Computed values

| Compound | Space group | Case | lab value | Functional | Remark | Result |
|---|---|---|---|---|---|---|
| orthorhombic LiSrBS3 | Pnma, #62 | - | - | DFT (r2SCAN) | - | conduction-band effective mass 1.10 m0 |
| trigonal Pt3CuAg2 | P-3m1, #164 | - | - | DFT (r2SCAN) | - | Fermi-level density of states g(EF) in the presence of SOC 0.40 per eV per atom |
| orthorhombic Cu8GeS6 | Pmn2_1, #31 | - | - | DFT (r2SCAN) | without LO-TO splitting | highest optical phonon frequency at Γ 460 cm^-1 |
| TaO2 | Pbca | - | - | DFT (r2SCAN) | - | rms displacement u_rms of Ta along [100] at T = 298 K 0.054 Å; rms vibrational amplitude of Ta in the b direction at 298 K 0.053 Å; rms displacement of Ta along c at 298 K 0.053 Å; rms displacement u_rms of O along [100] at T = 298 K 0.069 Å; rms vibrational amplitude of O in the b direction at 298 K 0.073 Å; rms displacement of O along c at 298 K 0.073 Å |
| monoclinic lead zirconate titanate 50/50 (Pb2ZrTiO6) | Cm, #8 | - | - | DFT (r2SCAN) | - | lowest Γ-point phonon frequency excluding acoustic modes (imaginary reported as negative) 32.64 cm^-1 |
| AgPdO(AsO4) | C2/c | - | - | DFT (r2SCAN) | - | optical dielectric constant (real part, 633 nm) 0.89; Im(ε) at 633 nm 6.7 |
| tetragonal SrZnPF | P4/nmm, #129 | C_{P} defect | - | r2SCAN with HSE06 band edges | further charges may be stable | acceptor ionization energy (0/−) 0.60 eV; (0/−) defect level below the bottom of the conduction band 1.11 eV |
| Cd5S3Te2 | Cm | neutral S-on-Cd antisite (site 4 of 5), 30-atom cell | CdS0.6Te0.4 (alloy): optical gap = 1.54 eV (film, direct allowed transition, Tauc plot) | vdW-DF3-opt2 | - | calculated maximum gap around the Fermi energy 0.584 eV; calculated energy of the lowest unoccupied state relative to the highest occupied state 0.584 eV |
| triclinic CsKH2O2 | P1, #1 | - | - | DFT (LDA) | doubtful: it includes the strain energy of another functional's geometry | mixing energy relative to KHO and CsHO in the Cmc21 structure 27.99 meV/atom |
| In5P2As2Sb | Cm | neutral In vacancy (next to 2 As and 2 P), 30-atom cell, from the pure elements | - | DFT (r2SCAN) | - | formation enthalpy 4.06 eV |
| rhombohedral Nb14Al28C35F | R3, #146 | spin polarisation off | - | DFT (r2SCAN) | - | formation energy from the elements -0.34 eV per atom |
| Be2SeS | Cmmm | - | - | PET-OMAD-S (machine-learned potential) | - | Voigt–Reuss–Hill shear modulus 40.24 GPa; Young's modulus E in the Hill approximation 103.2 GPa; highest Γ-point phonon frequency of the simulation cell 594.6 cm^-1; mixing energy relative to BeS and BeSe in the P42/mnm structure 7.624 meV/atom; VRH Poisson's ratio 0.282; longitudinal sound speed in the polycrystalline material 6.339 km/s |
| C3H5AgOS2 | P21/c | - | - | r2SCAN+rVV10 shifted to the HSE06 gap | - | refractive index (589 nm, 34° from c) 1.93; refractive index for 589 nm light polarised at an angle of 48° to the a-axis 2.13; refractive index along the b axis at 589 nm 2.48 |
| 3R-copper indium oxide | - | - | volume = 13.60 Å³/atom (diffraction) | r2SCAN+D4+SOC | - | average volume per atom 13.6 Å³/atom |
| monoclinic In6Bi2SbTe2Se | Cm, #8 | - | - | hybrid DFT (HSE06) | - | formation energy from the elements -0.20 eV per atom |
| RbZnPuSe3 | Cmcm | - | - | r2SCAN+rVV10 | - | saturation magnetic polarisation Js 0.33 T |
| trigonal rubidium hexafluoroplatinate(IV) (Rb2PtF6) | P-3m1, #164 | - | - | DFT (r2SCAN) | - | average volume per atom 16.2 Å³/atom |
| tetragonal K3IrB | P4/nmm, #129 | - | - | a learned potential, on a structure that the potential relaxed and DFT didn't | - | volume after relaxation with a machine-learning interatomic potential instead of DFT 39.34 Å³/atom; formation energy from a machine-learning potential on its own relaxed structure without DFT relaxation -0.053 eV per atom; MLIP energy above competing phases (MLIP-relaxed structure, no DFT relaxation) 34 meV/atom |
| anatase titanium(IV) oxide | I4_1/amd, #141 | (001) biaxial strain, ε = -2% | unstrained TiO2 (anatase, I41/amd): smallest direct gap = 3.5 eV | GFN1-xTB (tight binding) | - | calculated direct gap Eg,dir 1.837 eV |
| trigonal SrCaAu2Al2 | P-3m1, #164 | - | - | hybrid DFT (HSE06) | - | calculated energy band gap 0.00 eV |
| LiErP4O12 | C2/c | - | - | DFT (r2SCAN) | - | average on-site force constant of Li 66 N/m; average on-site force constant of Er 214 N/m; average on-site force constant of P 1047 N/m; average on-site force constant of O 397 N/m |
| rhombohedral lead potassium sulfate (K2Pb(SO4)2) | R-3m, #166 | - | - | r2SCAN shifted to the HSE06 gap with spin–orbit coupling | - | direct absorption edge (α = 1 μm⁻¹) 5.59 eV; calculated absorption onset relative to the band gap 0.25 eV; direct absorption edge (α = 10 μm⁻¹) 5.59 eV; absorption coefficient at 589 nm from direct transitions 0.00 per μm; ideal PCE at 0.5 μm absorber thickness (direct transitions only) 0.0 % |
| rhombohedral Mg3Ni3PdO8 | R-3m, #166 | - | - | r2SCAN+U and HSE06 | - | ωLO,max 669 cm^-1 |
| tetragonal Sc4NiRh3 | P4/mmm, #123 | - | - | DFT (r2SCAN) | - | ρλ along the worst axis 18.0 ×10⁻¹⁶ Ω m² |